Compound & Space group & System & Theory & Remark & Result & experimental value \\
\hline
cubic NdPt₂(110)/cubic CdSe(110) & - & - & r²SCAN+rVV10 & - & shortest film–substrate distance 2.53 Å; interface dipole Δ -0.682 eV & - \\
Pb₅SnCl₁₂ & C2/m, monoclinic & - & r²SCAN+rVV10 & - & ΔE_hull 91 meV/atom; atomization energy per atom 3.26 eV/atom; crystallographic density D_x 4.88 g/cm^3; formation enthalpy with spin-orbit coupling -1.241 eV/atom & - \\
rock-salt europium(II) telluride & Fm3̄m, cubic & - & BEEF-vdW & - & rigidity modulus μ of the isotropic aggregate 21.7 GPa; tensile modulus (isotropic) 52.0 GPa; ν (polycrystalline) 0.199; elastic constant C11 76.6 GPa; elastic constant C12 4.9 GPa; elastic constant C13 4.9 GPa & C11 = 93.6 GPa (single crystal, 77.6 K, ultrasonic velocities), C12 = 6.7 GPa (77.6 K) \\
KAgSe(001) & P4/nmm, tetragonal & terminated by K over Se, from the bulk band edges & r²SCAN+rVV10 & - & CBM depth below vacuum 1.49 eV & - \\
magnesium aluminum oxide spinel & - & ε_[111] = +1.5%, uniaxial & r²SCAN-L & - & median optical transition energy E_med 13.18 eV & - \\
LiBaUSe3 & P21/m & - & hybrid DFT (HSE06) & - & theoretical electronic band gap 0.19 eV & - \\
CrMn₂B₆ & Immm, orthorhombic & - & DFT (r2SCAN) & - & K_0 329 GPa & - \\
Ba2Ta2O7 & Imma & - & DFT (r2SCAN) & - & theoretical minimum direct band gap 3.70 eV & - \\
YBiO₃ & R3̄, rhombohedral & - & DFT (r2SCAN) & - & Y root mean square displacement (1D RMSD) at 0 K 0.036 Å; Bi root mean square displacement (1D RMSD) at 0 K 0.032 Å; O root mean square displacement (1D RMSD) at 0 K 0.061 Å & - \\
ZrTaMo₂ & Imm2, orthorhombic & - & DFT (r2SCAN) & - & unscreened plasma frequency 5.53 eV; root-mean-square Fermi velocity 5.10 ×10⁵ m/s; figure of merit ρ_0λ 9.03 ×10⁻¹⁶ Ω m²; smallest intraband plasma frequency 4.52 eV; ħω_p (max) 6.52 eV; figure of merit ρλ along the optimal transport axis 6.48 ×10⁻¹⁶ Ω m² & - \\
Fm-3m Ir(100) on P-43n Ag3PO4(100) & - & - & r²SCAN+rVV10 with HSE06 band edges & this method failed a lab check: a barrier's change between two metals on one substrate & n-type Schottky barrier 0.227 eV; p-type Schottky barrier 1.54 eV & - \\
P63mc CdBr2(0001) [4H polytype] on P42/mbc PdSe(100) & - & - & r²SCAN+rVV10 & - & work per unit area to separate the interface into two free surfaces 0.280 J/m2; shortest film–substrate distance 3.05 Å; interface dipole Δ -0.271 eV & - \\